{"formula": "CuGa0.625In0.375Se2", "sg": "I-42d", "case": "random solid solution", "xc": "r2SCAN meta-GGA", "formation energy per atom [eV/atom]": -0.56}
{"formula": "C3Hg2Ti5", "sg": "R-3m", "xc": "r2SCAN meta-GGA", "formation energy per atom [eV/atom]": -0.76}
{"formula": "B-type O3Y2", "xc": "r2SCAN meta-GGA", "formation energy per atom [eV/atom]": -3.84, "observed": "O3Y2 (cubic, Ia-3): formation enthalpy = -455.4 kcal/mol (298 K)"}
{"formula": "InRh7", "sg": "Fm-3m", "xc": "r2SCAN meta-GGA", "formation energy per atom [eV/atom]": -0.10}
{"formula": "Au2P2Zr", "sg": "P-3m1", "xc": "OFR2", "formation energy per atom [eV/atom]": -0.42}
{"formula": "ZnCrF6", "sg": "R-3", "xc": "DFT (PBEsol)", "formation energy per atom [eV/atom]": -2.39}
{"formula": "HgN3O6Tl", "sg": "R3", "xc": "MACE-MPA-0 (machine-learned potential)", "formation energy per atom [eV/atom]": -0.47}
{"formula": "AlN3Sc2", "sg": "Pmn21", "xc": "r2SCAN meta-GGA", "formation energy per atom [eV/atom]": -1.85}
{"formula": "CaHf6Li18Mg2N24Zr6", "sg": "C2/m", "xc": "r2SCAN meta-GGA", "formation energy per atom [eV/atom]": -1.41}
{"formula": "SrCrF6", "sg": "R-3", "xc": "DFT (PBEsol)", "remark": "doubtful: it relaxed to a cell whose proportions differ from the given one's by over 8%", "formation energy per atom [eV/atom]": -3.04}
{"formula": "InTaF6", "sg": "R-3", "xc": "r2SCAN meta-GGA", "formation energy per atom [eV/atom]": -3.14}
{"formula": "BaMnO5Ta", "sg": "C2/m", "xc": "r2SCAN+U", "formation energy per atom [eV/atom]": -2.87}
{"formula": "ordered CaSe0.5S0.5", "sg": "R-3m", "xc": "r2SCAN meta-GGA", "formation energy per atom [eV/atom]": -2.38}
{"formula": "FeGa6Zn6", "sg": "C2/m", "xc": "r2SCAN meta-GGA", "formation energy per atom [eV/atom]": 0.06}
{"formula": "BaH4Pt", "sg": "Immm", "xc": "DFT-LDA", "formation energy per atom [eV/atom]": -0.66}
{"formula": "Ga12S4Se5Te", "sg": "P2/m", "xc": "r2SCAN meta-GGA", "remark": "doubtful: it includes the strain energy of another functional's geometry", "formation energy per atom [eV/atom]": -0.33}
{"formula": "MgMnZr2O6", "sg": "R3", "xc": "r2SCAN+U", "formation energy per atom [eV/atom]": -3.25}
{"formula": "NbTa5", "sg": "P-3m1", "xc": "RPA@r2SCAN", "formation energy per atom [eV/atom]": 0.01}
{"formula": "Ag2CdS4Zr", "sg": "I-4", "xc": "OFR2", "remark": "doubtful: it includes the strain energy of another functional's geometry", "formation energy per atom [eV/atom]": -0.78}
{"formula": "C7H12ClCuN5O6", "sg": "P-1", "xc": "r2SCAN+rVV10", "formation energy per atom [eV/atom]": -0.50}
{"formula": "Mn12N5", "sg": "P-31m", "xc": "r2SCAN meta-GGA", "formation energy per atom [eV/atom]": -0.40}
{"formula": "Al2As2InP", "sg": "P3m1", "xc": "DFT-LDA", "formation energy per atom [eV/atom]": -0.39}
{"formula": "Pt8VZn2", "sg": "C2/m", "xc": "r2SCAN meta-GGA", "formation energy per atom [eV/atom]": -0.41}
{"formula": "Hf2Ir5Pt", "sg": "Pbam", "xc": "r2SCAN meta-GGA", "formation energy per atom [eV/atom]": -0.90}
{"formula": "BaPb3-type Al3Y", "xc": "r2SCAN meta-GGA", "formation energy per atom [eV/atom]": -0.46, "observed": "Al3Y (P63/mmc): formation enthalpy = -185.6 kJ/mol (Calvet calorimetry)"}
{"formula": "Al3B2LiO10Si", "sg": "P21", "xc": "r2SCAN meta-GGA", "formation energy per atom [eV/atom]": -2.97}
{"formula": "FePtSb2Zr2", "sg": "I-42d", "xc": "r2SCAN meta-GGA", "formation energy per atom [eV/atom]": -0.83}
{"formula": "Hf2InC MAX phase", "sg": "P63/mmc", "xc": "DFT (PBEsol)", "formation energy per atom [eV/atom]": -0.78}
{"formula": "Sn2Pb5Si", "sg": "P3m1", "xc": "r2SCAN meta-GGA", "formation energy per atom [eV/atom]": 0.24}
{"formula": "LaPS", "sg": "Pnma", "xc": "r2SCAN+rVV10", "formation energy per atom [eV/atom]": -1.92}
{"formula": "Al35N36Zr", "sg": "P3m1", "xc": "r2SCAN meta-GGA", "formation energy per atom [eV/atom]": -1.59}
{"formula": "C15H16INO", "sg": "P-1", "xc": "r2SCAN+rVV10", "formation energy per atom [eV/atom]": -0.09}